Computed values

ThSb (space group Pm-3m, #221) by r2SCAN+rVV10 => energy above hull 137 meV/atom, cohesive energy 5.52 eV/atom, states at Fermi level 0.52 per eV per atom, unenhanced Sommerfeld coefficient 2.42 mJ/(mol K²), density 10.23 g/cm³, formation energy with spin-orbit coupling -0.947 eV/atom
Ca2Pd8As (space group Amm2) by r2SCAN => energy above hull 40 meV/atom, cohesive energy 4.17 eV/atom, states at Fermi level 0.50 per eV per atom, unenhanced Sommerfeld coefficient 12.9 mJ/(mol K²), density 8.27 g/cm³
Mg3Cu2Ga9 (space group Immm, #71) by r2SCAN => energy above hull 48 meV/atom, cohesive energy 2.84 eV/atom, states at Fermi level 0.27 per eV per atom, unenhanced Sommerfeld coefficient 9.1 mJ/(mol K²), density 5.84 g/cm³
KMnHfS3 (space group Cmcm, #63) by r2SCAN => energy above hull 34 meV/atom, cohesive energy 4.73 eV/atom, states at Fermi level 0.21 per eV per atom, unenhanced Sommerfeld coefficient 3.00 mJ/(mol K²), density 4.61 g/cm³, formation energy with spin-orbit coupling -1.512 eV/atom
LaSnOTe2 (space group P4/nmm) by r2SCAN+rVV10 => energy above hull 41 meV/atom, cohesive energy 4.86 eV/atom, states at Fermi level 0.19 per eV per atom, unenhanced Sommerfeld coefficient 2.20 mJ/(mol K²), density 6.26 g/cm³, formation energy with spin-orbit coupling -1.746 eV/atom
ordered Ta1.5Nb1.5Sb (space group Pmm2, #25) by r2SCAN => energy above hull 1 meV/atom, cohesive energy 6.29 eV/atom, states at Fermi level 0.31 per eV per atom, unenhanced Sommerfeld coefficient 2.96 mJ/(mol K²), density 12.05 g/cm³, formation energy with spin-orbit coupling -0.264 eV/atom
Y4Pd5Pt (space group C2/m, #12) by r2SCAN => energy above hull 53 meV/atom, cohesive energy 5.23 eV/atom, states at Fermi level 0.45 per eV per atom, unenhanced Sommerfeld coefficient 10.6 mJ/(mol K²), density 8.83 g/cm³, formation energy with spin-orbit coupling -0.951 eV/atom
Pd3Pt5 (space group P4/mmm, #123) by r2SCAN => energy above hull 13 meV/atom, cohesive energy 5.11 eV/atom, states at Fermi level 1.60 per eV per atom, unenhanced Sommerfeld coefficient 30.16 mJ/(mol K²), density 17.75 g/cm³
α-MnAs by r2SCAN => energy above hull 0.0 meV/atom, cohesive energy 3.50 eV/atom, states at Fermi level 0.40 per eV per atom, unenhanced Sommerfeld coefficient 1.86 mJ/(mol K²), density 6.22 g/cm³; vs observed: Sommerfeld coefficient = 7.96 mJ/(mol K²) (below 8 K, from the heat capacity, on a polycrystal), density = 6.18 g/cm³
RhCuB (space group Fdd2) by r2SCAN => energy above hull 55 meV/atom, cohesive energy 5.41 eV/atom, states at Fermi level 0.23 per eV per atom, unenhanced Sommerfeld coefficient 1.62 mJ/(mol K²), density 8.66 g/cm³
CaPd4Si2 (space group P4_2/mnm, #136) by r2SCAN => energy above hull 21 meV/atom, cohesive energy 4.74 eV/atom, states at Fermi level 0.51 per eV per atom, unenhanced Sommerfeld coefficient 8.40 mJ/(mol K²), density 7.58 g/cm³
Mg2TaPt9 (space group P4/mmm, #123) by r2SCAN => energy above hull 6 meV/atom, cohesive energy 5.92 eV/atom, states at Fermi level 0.73 per eV per atom, unenhanced Sommerfeld coefficient 20.6 mJ/(mol K²), density 17.96 g/cm³, formation energy with spin-orbit coupling -0.689 eV/atom